RPBE gives zincblende AlP a volume of 21.0 Å³/atom.

r2SCAN meta-GGA gives Sc₂TcCo in Fm3̄m a density of 6.26 g/cm³, an energy above competing phases of 136 meV/atom, a cohesive energy of 4.90 eV/atom and a states at Fermi level of 0.60 per eV per atom.

r2SCAN meta-GGA predicts that LaSi₂ in P6/mmm has a density of 4.98 g/cm³, an energy above competing phases of 33 meV/atom, a cohesive energy of 5.09 eV/atom and a states at Fermi level of 0.69 per eV per atom. In experiments on LaSi2 (α-ThSi2 type, I41/amd), the density is 5.05 g/cm³.

the learned potential PET-MAD, at its own relaxed structure and not DFT's predicts that MgAuIn in P6̄2m has a volume in a learned potential, at its own relaxed structure of 20.07 Å³ per atom, a formation energy in a learned potential, at its own relaxed structures of -0.425 eV per atom and an energy above rivals in a learned potential, at its own relaxed structures of 2 meV per atom.

HSE06@PBE gives Sr₂InTaO₆ in I4/m (in the unit cell of Sr₂GaTaO₆) a calculated smallest direct gap of 6.684 eV. As measured, unstrained Sr2InTaO6 (P21/c) has a band gap of 3.84 eV (powder, diffuse reflectance).

SevenNet-0 (machine-learned potential) gives rhombohedral Sb ((0001) in-plane biaxial strain of +1%) a lowest optical phonon at the zone centre (negative if imaginary) of 92.91 cm⁻¹.

r2SCAN meta-GGA gives MnFe₂TeSe₃ in P1 a largest atomic moment of 4.24 μB, a magnetisation of 0.32 T and a lead of parallel spins over the best other order of -355 meV per magnetic atom.

r2SCAN meta-GGA gives Ba₂Ca₂TlAs in P4mm a net magnetic moment of 0.00 μB/atom.

r2SCAN meta-GGA gives hexagonal Y₂O₃ in P3̄m1 a volume of 13.5 Å³/atom. Measurements on Y2O3 (Ia-3) find a volume of 14.87 Å³/atom (diffraction).

DFT (PBE) predicts that AgAl in P-6m2 has a lowest optical phonon at the zone centre (negative if imaginary) of 125.6 cm⁻¹.

r²SCAN+rVV10 gives CsPrCdSe3 in Cmcm (remark: 4f moments left out) a net magnetic moment of 0.00 μB/atom.

r²SCAN+rVV10 predicts that cubic spinel CuIn₅S₈ has a volume of 21.8 Å³/atom.

MACE-MPA-0 (machine-learned potential) predicts that W₃Ni in Pm3̄m has a formation energy of 0.14 eV/atom.

DFT-LDA gives CuZnO₂ in P3m1 a density of states within about 0.4 eV of the Fermi level of 0.659 states/eV per atom.

r²SCAN+rVV10 predicts that K₂RuF₆ in P3̄m1 has a largest atomic moment of 1.15 μB and a magnetisation of 0.00 T.

DFT (PBE) gives ScNbRu₂ in Fm3̄m a volume of 16.1 Å³/atom.